DFT results

chalcopyrite CdGeP₂ (#122); r2SCANh; average volume per atom: 22 A^3/atom [measured: volume 22.15 Å³/atom (diffraction)]
ScSnO (P4/nmm); r2SCAN meta-GGA; average volume per atom: 18 A^3/atom
LiAc₃Co₂O₉ (#164); r2SCAN+U; average volume per atom: 12 A^3/atom
AgCuV₂O₄ (#187); HSE03 (remark: doubtful: it relaxed to a cell whose proportions differ from the given one's by over 8%); average volume per atom: 12 A^3/atom
PdCr₃S₆ (#148); r2SCAN meta-GGA; average volume per atom: 18 A^3/atom
ordered Zr₀.₅Hf₀.₅Ga₃ (#123); PET-OMat-S (machine-learned potential); average volume per atom: 17 A^3/atom
Ba₂IrCuN (#123); r2SCAN+rVV10; average volume per atom: 24 A^3/atom
FePbF₆ (#225); PET-OMat-S (machine-learned potential); average volume per atom: 19 A^3/atom
Sc6Al2C (Fm-3m); r2SCAN meta-GGA; average volume per atom: 20 A^3/atom
α-Sr2V2O7 (P-1); r2SCAN meta-GGA; average volume per atom: 15 A^3/atom [measured: Sr2V2O7 (P41): volume 14.50 Å³/atom (diffraction)]
In₇P₄As₃ (#160); GFN1-xTB (tight binding); average volume per atom: 27 A^3/atom
CrRu₃ (#59); r2SCAN+rVV10; average volume per atom: 13 A^3/atom
Ta₂CoAl₃ (#166), at 2.5 GPa; EAM (force field) (remark: doubtful: it relaxed to a cell whose proportions differ from the given one's by over 8%); average volume per atom: 16 A^3/atom
La₂Fe₃Ni (#166); r2SCAN meta-GGA; average volume per atom: 18 A^3/atom
Ti3TaFe (C2/m); r2SCAN meta-GGA; average volume per atom: 16 A^3/atom
PbGe₂SSe₂ (#44), at 6 GPa; LAK; average volume per atom: 24 A^3/atom